Reported measurements

- Gd2Si3Rh (P63/mmc, Z = 4): volume of the conventional unit cell (experimental) 454.5 Å³
- Tl8Sn2Te6 (tetragonal, I4/mcm, Z = 2, powder, 298 K, X-ray diffraction): volume of the conventional unit cell (experimental) 1023 Å³
- Cr2P2O7 (C2/c, Z = 12, 140 K, diffraction): volume of the conventional unit cell (experimental) 1562 Å³
- GdSn2 (Cmcm, 12 atoms per cell, single crystal, 200 K, single-crystal X-ray diffraction): volume of the conventional unit cell (experimental) 315.7 Å³
- VGaRu2 (Fm-3m, 16 atoms per cell, powder X-ray diffraction): volume of the conventional unit cell (experimental) 215.4 Å³
- FeAl2O4 (spinel, Fd-3m, Z = 8, 8% Fe on B site, X-ray diffraction): volume of the conventional unit cell (experimental) 542.8 Å³
- UIn3 (AuCu3-type cubic, Pm-3m, Z = 1, quoted from earlier work): volume of the conventional unit cell (experimental) 97.4 Å³
- C4H5O2N5 (P21/c, 64 atoms per cell, 298 K, diffraction): volume of the conventional unit cell (experimental) 673.8 Å³
- K3Hg11 (Immm, Z = 2, diffraction): volume of the conventional unit cell (experimental) 761.9 Å³
- Re (P63/mmc, 2 atoms per cell, 293 K): volume of the conventional unit cell (experimental) 29.41 Å³
- U (Cmcm, 4 atoms per cell, diffraction): volume of the conventional unit cell (experimental) 83.21 Å³
- CaCdSn (P-62m, 9 atoms per cell): volume of the conventional unit cell (experimental) 237.1 Å³
- Rb2MnCl4 (I4/mmm, 14 atoms per cell, diffraction): volume of the conventional unit cell (experimental) 411.6 Å³
- Yb2O2Se (hexagonal La2O3 type, P-3m1, Z = 1): volume of the conventional unit cell (experimental) 82.04 Å³
- BaGe3Pt (I4mm, Z = 2, 293 K, Guinier powder XRD): volume of the conventional unit cell (experimental) 213.1 Å³
- UBi2 (P4/nmm, 6 atoms per cell, diffraction): volume of the conventional unit cell (experimental) 176 Å³
- U3Si (δ, tetragonal, I4/mcm, 16 atoms per cell): volume of the conventional unit cell (experimental) 316.2 Å³
- YCuGe (P63mc, Z = 2, polycrystal, powder X-ray diffraction): volume of the conventional unit cell (experimental) 113.2 Å³
- Na2CaP2O7 (P-1, Z = 2, 293 K, diffraction): volume of the conventional unit cell (experimental) 308.3 Å³
- IrY (Pm-3m, Z = 1): volume of the conventional unit cell (experimental) 39.3 Å³
- MnH14C6N2Cl2O4 (P21, Z = 2, 293 K, diffraction): volume of the conventional unit cell (experimental) 603.2 Å³
- Ce2NiB10 (Pbam, 26 atoms per cell, diffraction): volume of the conventional unit cell (experimental) 267.4 Å³
- CuI (F-43m, 8 atoms per cell, 300 K): volume of the conventional unit cell (experimental) 225.9 Å³
- CdCuSb (C1, F-43m, 12 atoms per cell): volume of the conventional unit cell (experimental) 245.3 Å³
- SrF2 (Fm-3m, Z = 4): volume of the conventional unit cell (experimental) 195.1 Å³
- N2 (hcp, P63/mmc, Z = 2, 40 K): volume of the conventional unit cell (experimental) 93.29 Å³
- Na2Al2B2O7 (trigonal, P-31c, Z = 2, powder, X-ray Rietveld refinement): volume of the conventional unit cell (experimental) 306.3 Å³
- GeO2 (hexagonal, P3121, Z = 3): volume of the conventional unit cell (experimental) 121.6 Å³
- Cs2NaVF6 (Cs2NaCrF6 type, R-3m, hexagonal axes, Z = 6, powder diffraction): volume of the conventional unit cell (experimental) 1028 Å³
- GaS (hexagonal, P63/mmc, Z = 4): volume of the conventional unit cell (experimental) 170 Å³
- KHSO4 (Pbca, Z = 16, diffraction): volume of the conventional unit cell (experimental) 1563 Å³
- CdNi3N (Pm-3m, 5 atoms per cell, powder XRD): volume of the conventional unit cell (experimental) 56.99 Å³